At the r2SCAN level, Ag4Au2Bi3 (C2/m) shows an electrons per atom (filled shells, Ag 4d) of 9.8, a band centre from the Fermi level (filled shells, Ag 4d) of -4.81 eV, an electrons per atom (filled shells, Au 5d) of 9.7, a band centre from the Fermi level (filled shells, Au 5d) of -4.59 eV, an electrons per atom (filled shells, Bi 6s) of 1.9 and a band centre from the Fermi level (filled shells, Bi 6s) of -11.04 eV. At the r2SCAN level, Na3Ce2PuS6 (C2/m) shows a sizes of spin moments (with spin-orbit coupling, Ce) of 0.98 μB and a sizes of spin moments (with spin-orbit coupling, Pu) of 4.56 μB. At the r2SCAN+rVV10 level, C5H6AgNO3 (P2_1) shows a hole mass (along b) of 7.0 m_e and a hole mass (at 2° from [101]) of 11 m_e. At the r2SCAN+rVV10 level, C25H20Cl4O8S4Si (I-4) shows an electrons per atom (filled shells, O 2p) of 4.3, a band centre from the valence band top (filled shells, O 2p) of -4.98 eV, an electrons per atom (filled shells, S 3p) of 3.7, a band centre from the valence band top (filled shells, S 3p) of -3.54 eV, an electrons per atom (filled shells, Cl 3p) of 5.0 and a band centre from the valence band top (filled shells, Cl 3p) of -3.68 eV. At the HSE06 with spin–orbit coupling level, holes in Ag3InGa2Se6 (I-4) shows a highest power factor over relaxation time (with a coefficient of at least 100 microvolt per K, 300 K) of 4.5 ×10¹⁰ W/(m K² s). According to r2SCAN+rVV10 with HSE06 band edges, F-43m ScNiBi(110) on P42/mnm TiO2(100) has a valence offset (film less substrate) of 3.14 eV and a conduction offset (film less substrate) of -0.0287 eV. According to HSE06, TaWCr2 (Fm-3m) (remark: doubtful: it includes the strain energy of another functional's geometry) has a formation energy of 0.45 eV per atom. According to r2SCAN, TcRu3 (P6_3/mmc) has a field gradient Vzz (Tc) of -2.50 ×10²¹ V/m², a field gradient's asymmetry (Tc) of 0.00, a quadrupole coupling size (Tc) of 7.81 MHz, a highest NQR line (Tc) of 1.30 MHz, a field gradient Vzz (Ru) of -2.24 ×10²¹ V/m² and a field gradient's asymmetry (Ru) of 0.13. According to PET-OMAD-S (machine-learned potential), SrTl (Pm-3m) has a volume of 32.7 Å³ per atom. Experiment gives it a volume of 32.92 Å³/atom (diffraction). At the r2SCAN level, Y4Pd3Al (Pmm2) shows an elastic constant (C11) of 98.3 GPa, an elastic constant (C12) of 69.9 GPa, an elastic constant (C13) of 58.7 GPa, an elastic constant (C22) of 110 GPa, an elastic constant (C23) of 71.3 GPa and an elastic constant (C33) of 121 GPa. According to MACE-MPA-0 (machine-learned potential), BaLa2O2 (I4/mmm) (with the lattice vectors of BaY2O2) has a lowest optical phonon at the zone centre (negative if imaginary) of 33.85 cm⁻¹. According to r2SCAN, CoSnGe (P4/nmm) has a volume of 17.0 Å³ per atom. At the SCAN level, ordered Mg0.5Cd0.5Se (I-42d) shows a calculated smallest direct gap of 2.022 eV. At the r2SCAN level, YCo6Ga6 (Immm) shows a calculated band gap of 0.00 eV. At the HSE06 with spin–orbit coupling level, electrons in the conduction band of Sb2SiTe4 (R-3m) shows a Seebeck coefficient at 900 K (doping 1e+20 per cm³) of -215 μV/K and a Seebeck coefficient at 900 K (doping 1e+21 per cm³) of -140 μV/K. According to r2SCAN+U, AgCoF5 (C2/c) has a magnetic moment of 0.00 μB per atom.